Simulation summary

[r2SCAN+rVV10] K2Li2PaSe4 [C2/m]: elastic constant (C46) = 1.5 GPa
[PET-OMat-S (machine-learned potential)] Te [P3121]: volume = 35.2 Å³ per atom; vs experimental value: volume = 33.94 Å³/atom (diffraction)
[r2SCAN+rVV10] C4H6CdO6 [P-1]: elastic constant (C11) = 33.8 GPa, elastic constant (C12) = 20.9 GPa, elastic constant (C13) = 27.0 GPa, elastic constant (C22) = 96.9 GPa, elastic constant (C23) = 46.8 GPa, elastic constant (C33) = 90.6 GPa
[r2SCAN] Sn2In4Ag2Au3Cu [Pmm2]: theoretical band gap = 0.00 eV
[HSE06+BSE] GaTaO4 (gallium tantalum oxide) [F-43m]: binding energy of the lowest direct exciton = 1.898 eV, energy of the lowest bright exciton = 4.745 eV, refractive index at 589 nm with excitons = 1.579
[r2SCAN] CaAu2Si2 (calcium gold silicide) [I4/mmm]: colour CIELAB (L*) = 71, colour CIELAB (a*) = 2, colour CIELAB (b*) = -9, colour CIELAB (C*) = 9
[r2SCAN+rVV10] Tl3Bi3PaSe8 (thallium bismuth protactinium selenide) [R-3m]: mean Bader basin volume (Tl) = 31.2 Å³, mean Bader basin volume (Bi) = 23.9 Å³, mean Bader basin volume (Pa) = 21.6 Å³, mean Bader basin volume (Se) = 34.1 Å³
[r2SCAN+rVV10 shifted to the HSE06 gap] Mg3Rb2GeAs4 [C222]: theoretical onset above band gap = 0.28 eV, onset of direct absorption at 10 per μm = 1.91 eV, direct absorption at 589 nm = 10 per μm, efficiency of an ideal solar cell 0.5 μm thick by direct absorption = 24.9 %
[HSE12s] 6H-ZnS, S-site Si (site 1 of 3), 1/24 substitution: theoretical gap between filled and empty levels = 0.000 eV
[HSE12s] BeZnTe2 (beryllium zinc telluride) [P-4m2], uniaxially strained by +0.8% along [110]: theoretical band gap = 2.58 eV
[r2SCAN] intermetallic NbRhCu [I4mm]: colour CIELAB (L*) = 78, colour CIELAB (a*) = -3, colour CIELAB (b*) = -3, colour CIELAB (C*) = 4
[r2SCAN] intermetallic LaIr2Zn5 [Immm]: interband ε2 (0.5 eV) = 88, interband ε2 (0.75 eV) = 65, interband ε2 (1 eV) = 50, interband ε2 (1.25 eV) = 34, interband ε2 (1.5 eV) = 28, interband ε2 (2 eV) = 16
[r2SCAN] La2Pd12P7 (lanthanum palladium phosphide) [P-3]: plasma frequency = 2.77 eV, rms Fermi velocity = 3.20 ×10⁵ m/s, resistivity times mean free path = 22.4 ×10⁻¹⁶ Ω m², lowest plasma frequency = 2.22 eV, highest plasma frequency = 3.63 eV, resistivity times mean free path along best axis = 13.4 ×10⁻¹⁶ Ω m²
[r2SCAN] intermetallic ScPt9Al2 [P4/mmm]: absorption of a small sphere in water (400 to 700 nm) = 8.9 μm²/μm³, absorption of a small sphere in water (700 to 1350 nm) = 4.5 μm²/μm³
[PET-MAD-S 1.6+D3(BJ) (machine-learned potential)] SrBi2O4 (strontium bismuth oxide) [C2/m], uniaxially strained by -2% along [001]: lowest optical phonon at the zone centre (negative if imaginary) = 35.64 cm⁻¹
[DD-r2SCANH with spin-orbit coupling] ZnBe3Te4 (zinc beryllium telluride) [I-42m]: theoretical band gap = 2.75 eV
[r2SCAN+rVV10] ordered NbTe1.5S0.5 [P3m1]: states at Fermi level with spin-orbit coupling = 0.49 per eV per atom
[HSE06] intermetallic Ag3Pt [I4/mmm]: formation energy = -0.01 eV per atom
[r2SCAN] Co2AlSb (cobalt aluminum antimonide) [P4/mmm] (remark: the magnetic order is undecided): largest atomic moment = 0.55 μB, magnetisation = 0.00 T, size of the spin polarisation at Fermi level = 0.00 %, lead of parallel spins over the best other order = -2.4 meV per magnetic atom
[HSE06] 2H-WSe2, H–Nb defect pair (H_i–Nb_W): net spin moment (charge 0) = 0 μB
[r2SCAN] Ge2Te3 [C2]: formation energy = -0.05 eV per atom
[MACE-MPA-0 (machine-learned potential)] intermetallic RuCo4Ni [P3m1] (remark: without LO-TO splitting): highest zone-center phonon = 252 cm⁻¹
[r2SCAN] ordered Ge0.5625Si0.4375 [Cm], Ge-site In (site 8 of 9), 1/18 substitution: substitution energy = 0.86 eV
[r2SCAN] Si6C6H7 [Cc], neutral vacant Si site, at the Si-rich extreme: formation energy = 0.06 eV